Within PBEsol, MgPb4SSe4 (No. 87) is found to have a directional harmonic mean hole mass ⟨1/mh*⟩⁻¹ of 0.176 m0. Within r²SCAN+U+rVV10, Na2CaMnBr6 (R3) is found to have an E_hull of 29 meV per atom and a density ρ of 3.61 g/cm^3. Ca4Mn3RuSi4 (P-4m2) was studied in r2SCAN, where its mean Ca Bader volume equals 14.9 Å3, its mean Mn Bader volume equals 14.2 Å3, its mean Ru Bader volume equals 21.1 Å3 and its mean Si Bader volume equals 29.7 Å3. Within r²SCAN+rVV10, tetragonal CoPt(001)/cubic MgSe(100) (remark: this method failed a lab check: work of separation) is found to have an ideal work of separation of 1.58 J m-2. Within r²SCAN+rVV10, CsLiBe2I4Br2 (No. 1) is found to have a calculated bandgap energy of 4.58 eV. Ti3Pd2In2 (No. 166) was studied in r2SCAN, where its saturation magnetic polarisation Js equals 0.39 T and its P(EF) equals 46 %. An arsenic vacancy defect (Vac_As) in Sr3Al2As4 (No. 15) (site 8f at 0.16 0.08 0.57, in the growth that favours it most) was studied in r²SCAN+rVV10 with HSE06 band edges (remark: further charges may be stable), where its energy of defect formation with the Fermi level at the gap centre equals 1.77 eV. Within r²SCAN+U, Ba2MnB6O12 (No. 148) is found to have a bulk/shear modulus ratio of 2.21, a longitudinal elastic wave velocity (vl) of 5.17 km/s, a vt of 2.75 km/s, an average elastic wave velocity vm of 3.07 km/s, a T_Debye of 402 K and a κph,min of 1.1 W/mK. Within r2SCAN, Y6SbAs2S3 (No. 12) is found to have a λ_dip (reflectance) of 720 nm and a reflectivity at the dip of 14 %. cyanospinel K2Cd(CN)4 was studied in RPBE, where its elastic stiffness coefficient c33 equals 17.7 GPa, its elastic stiffness coefficient c44 equals 3.3 GPa and its elastic stiffness coefficient c66 equals 3.3 GPa. Co2FeSi (Fm-3m) (-3.6% uniaxial strain along [001], other dimensions held) was studied in HSE06, where its electronic density of states near the Fermi level (within about 0.2 eV) equals 0.112 states/eV per atom, its spin polarization near the Fermi level equals 100 %, its maximum local spin moment equals 3.293 μ_B, its E_strain equals 17.26 meV per atom and its uniaxial stress σ (positive in tension) equals -14.09 GPa. When unstrained Co2FeSi (L2_1 full Heusler, Fm-3m) is measured, the ordered moment is 2.6 μB (for Fe, 300 K, XMCD at L2). LaLuCu2O6 (Pmn21) was studied in r²SCAN+U, where its calculated bandgap energy equals 0.22 eV. P21/m HfS3(001) on Cmc21 Zn2PN3(100) was studied in r²SCAN+rVV10, where its ideal work of separation equals 0.46 J m-2, its minimum atom–atom distance between film and substrate equals 2.72 Å and its potential step due to the interface dipole equals -0.62 eV. Au3Cu7 (100) (No. 12) (13.3 Å film) was studied in HSE06 (remark: doubtful), where its electronic density of states near the Fermi level (within about 0.2 eV) equals 0.197 states/eV per atom. The hydrogen interstitial neighboring a scandium substitutional on hafnium (H_i–Sc_Hf) in polar orthorhombic HfO2 (No. 29) was studied in HSE06, where its (0/+1) level relative to the valence band maximum equals 0.54 eV, its (0/+1) level's depth below the conduction band minimum equals 5.55 eV, its (−2/0) level relative to the valence band maximum equals 4.29 eV and its (−2/0) level's depth below the conduction band minimum equals 1.80 eV. AlGaN2 (No. 156) (P3m1 order with 50% unlike pairs) was studied in r2SCAN, where its total energy with respect to the P3m1 configuration with 25% unlike-atom pairs equals 0.634 meV per atom. Ag12NiIn3 (No. 123) (+1.2% uniaxial strain along [001]) was studied in PBEsol, where its calculated bandgap energy equals 0.00 eV. The (010) surface of Mg4NiIn (Immm) (no spin) was studied in r2SCAN, where its E_vac − EF equals 3.57 eV. Within r2SCAN, F in an interstitial site at the interface between NiSi0.5Ge0.5(10-1) and the Si0.5Ge0.5(111) substrate (1.88×10¹⁴ per cm²) (remark: another sort of site lies lower; the Fermi level reaches a band edge; a lone dopant may differ; an idealized interface; this method failed its lab check) is found to have an n-type Schottky barrier height of 0.60 eV and a hole Schottky barrier height of 0.00 eV. NbVCl6 (P-31m) was studied in HSE06, where its calculated lowest direct bandgap equals 1.45 eV. Y3Ni2Sn4 (C2/m) was studied in r2SCAN, where its mean imaginary dielectric constant ε₂ due to interband transitions at wavelengths of 800 to 2500 nm equals 33. Ra2NdCu2NbO8 (No. 123) was studied in r2SCAN, where its energy offset ΔE to the next same-spin valence band equals 0.00 eV. Interstitial Sb in zinc-blende GaSb (F-43m) (in the growth that favours it most) was studied in r²SCAN+rVV10 with HSE06 band edges, where its energy of defect formation with the Fermi level at the gap centre equals 3.46 eV. Cs3AsTe3 (011) (No. 11) was studied in r²SCAN+rVV10, where its surface energy equals 0.20 J m-2.